We ran DFT-PBE on AlB2-type zirconium diboride (P6/mmm, No. 191) (-2.4% biaxial strain in the (11-20) plane) and found that its density of states within about 0.2 eV of the Fermi level is 0.101 states/eV per atom, its energy relative to the unstrained cell is 23.97 meV/atom and its mean in-plane stress, positive in tension is -15.84 GPa.
In the lab, unstrained Rb (Im-3m) shows a plasma energy of 3.65 eV (from optical plasma edge, core polarisation neglected). We ran DFT-PBEsol on Rb (Im-3m) (-0.8% biaxial strain in the (001) plane) and found that its density of states within about 0.2 eV of the Fermi level is 0.891 states/eV per atom, its mean Fermi velocity is 7.317 10⁵ m/s, its Drude plasma energy (mean over directions) is 3.788 eV, its Drude plasma energy (in the basal plane) is 3.790 eV, its Drude plasma energy (along c) is 3.783 eV and its resistivity times mean free path, ρλ (mean over directions) is 25.04 10⁻¹⁶ Ω m².
We ran rSCAN on CsCl-type MgAg and found that its density of states within about 0.2 eV of the Fermi level is 0.271 states/eV per atom and its mean Fermi velocity is 13.21 10⁵ m/s.
When A15 trivanadium silicide (Pm-3n, No. 223) is calculated with DFT (r2SCAN), the density of states within about 0.2 eV of the Fermi level is 1.412 states/eV per atom.
We ran DFT-PBEsol on Al1 Au2 Hf1 (Fm-3m, No. 225) (on the lattice of HfAu2In) and found that its density of states within about 0.2 eV of the Fermi level is 0.325 states/eV per atom and its mean Fermi velocity is 7.768 10⁵ m/s.
When W2CSi (Pmm2) is calculated with SCAN, the density of states within about 0.2 eV of the Fermi level is 0.449 states/eV per atom and the mean Fermi velocity is 3.625 10⁵ m/s.
We ran WC on Ni1 W3 (Pm-3m, No. 221) and found that its density of states within about 0.2 eV of the Fermi level is 0.766 states/eV per atom and its mean Fermi velocity is 5.491 10⁵ m/s.
When Ag3 In1 (Pmm2, No. 25) is calculated with DFT (r2SCAN), the density of states within about 0.2 eV of the Fermi level is 0.277 states/eV per atom.
When C1 Nb1 O1 V1 (P3m1, No. 156) is calculated with DFT (r2SCAN), the density of states within about 0.2 eV of the Fermi level is 0.310 states/eV per atom, the mean Fermi velocity is 3.439 10⁵ m/s, the Drude plasma energy (mean over directions) is 3.256 eV, the Drude plasma energy (in the basal plane) is 3.637 eV, the Drude plasma energy (along c) is 2.312 eV and the resistivity times mean free path, ρλ (mean over directions) is 18.05 10⁻¹⁶ Ω m².
We ran DFT-PBEsol on A15 Mo3Ge (remark: doubtful) and found that its density of states within about 0.2 eV of the Fermi level is 0.439 states/eV per atom.
We ran DFT-PBEsol on iridium dioxide (P42/mnm, No. 136) (+2.4% biaxial strain in the (001) plane) and found that its density of states within about 0.2 eV of the Fermi level is 0.505 states/eV per atom, its Drude plasma energy (mean over directions) is 3.823 eV, its Drude plasma energy (in the basal plane) is 4.165 eV, its Drude plasma energy (along c) is 3.028 eV, its resistivity times mean free path, ρλ (mean over directions) is 12.10 10⁻¹⁶ Ω m² and its resistivity times mean free path, ρλ (in the basal plane) is 10.64 10⁻¹⁶ Ω m².
We ran rev-vdW-DF2 on an ultrathin sheet of S1 Se1 Ta1 (two layers, parallel, Se over S) and found that its density of states within about 0.2 eV of the Fermi level is 0.804 states/eV per atom and its binding energy of the two layers is 0.282 J/m².
We ran DFT-PBE on the (001) Ge1 Si1 Ti1 surface (C2/c, No. 15) (10.9 Å film) and found that its density of states within about 0.2 eV of the Fermi level is 0.690 states/eV per atom.
As measured, TaC (Fm-3m) at ambient pressure has a plasma energy of 7.9 eV (fit to optical phase data). When rock-salt TaC (Fm-3m) (at 5 GPa) is calculated with DFT (r2SCAN), the density of states within about 0.2 eV of the Fermi level is 0.298 states/eV per atom, the mean Fermi velocity is 10.12 10⁵ m/s, the Drude plasma energy (mean over directions) is 8.520 eV and the resistivity times mean free path, ρλ (mean over directions) is 6.940 10⁻¹⁶ Ω m².
We ran WC on In3 N1 Sb2 (Immm, No. 71) (at 4.5 GPa) and found that its density of states within about 0.2 eV of the Fermi level is 0.320 states/eV per atom.
We ran DFT-PBE on fluorite-type AuIn2 and found that its density of states within about 0.2 eV of the Fermi level is 0.351 states/eV per atom, its mean Fermi velocity is 11.51 10⁵ m/s, its shear modulus (Hill average) is 18.00 GPa, its Young's modulus (Hill average) is 48.49 GPa, its elastic constant C11 is 74.61 GPa and its elastic constant C12 is 42.10 GPa.
We ran DFT-PBEsol on L12 Pt3Sn (Pm-3m, No. 221) (+2% biaxial strain in the (001) plane, other dimensions held) and found that its density of states within about 0.2 eV of the Fermi level is 0.297 states/eV per atom, its mean Fermi velocity is 3.084 10⁵ m/s, its Drude plasma energy (mean over directions) is 2.209 eV, its Drude plasma energy (in the basal plane) is 2.114 eV, its Drude plasma energy (along c) is 2.388 eV and its resistivity times mean free path, ρλ (mean over directions) is 33.93 10⁻¹⁶ Ω m².
When hexagonal close-packed magnesium metal (+4.5% biaxial strain in the (10-10) plane) is calculated with DFT-PBE, the density of states within about 0.2 eV of the Fermi level is 0.419 states/eV per atom, the mean Fermi velocity is 10.11 10⁵ m/s, the Drude plasma energy (mean over directions) is 8.051 eV, the resistivity times mean free path, ρλ (mean over directions) is 9.388 10⁻¹⁶ Ω m² and the mean in-plane stress, positive in tension is 2.320 GPa.
We ran DFT (r2SCAN) on HfMoSi (P3m1) and found that its density of states within about 0.2 eV of the Fermi level is 0.508 states/eV per atom, its mean Fermi velocity is 4.025 10⁵ m/s, its shear modulus (Hill average) is 42.22 GPa, its Young's modulus (Hill average) is 115.9 GPa, its elastic constant C11 is 207.3 GPa and its elastic constant C12 is 100.1 GPa.
We ran r2SCAN+rVV10 on an ultrathin sheet of Br1 Cl1 Pt1 (two layers, turned 180°, Br over Pt) and found that its density of states within about 0.2 eV of the Fermi level is 2.012 states/eV per atom.
We ran TPSS on L12 AgPt3 and found that its density of states within about 0.2 eV of the Fermi level is 0.896 states/eV per atom and its mean Fermi velocity is 3.968 10⁵ m/s.
We ran DFT-PBEsol on BePd2 (I4/mmm) and found that its density of states within about 0.2 eV of the Fermi level is 0.325 states/eV per atom, its mean Fermi velocity is 8.051 10⁵ m/s, its shear modulus (Hill average) is 76.34 GPa, its Young's modulus (Hill average) is 202.5 GPa, its elastic constant C11 is 339.7 GPa and its elastic constant C12 is 104.2 GPa.
We ran DFT-PBE on Ru2 Ti3 (I4/mmm, No. 139) and found that its density of states within about 0.2 eV of the Fermi level is 0.512 states/eV per atom.
When Ge1 Si1 Ta1 Ti1 (Pmmm, No. 47) (+2.25% biaxial strain in the (001) plane) is calculated with DFT-PBEsol, the density of states within about 0.2 eV of the Fermi level is 0.493 states/eV per atom, the energy relative to the unstrained cell is 9.263 meV/atom and the mean in-plane stress, positive in tension is 4.128 GPa.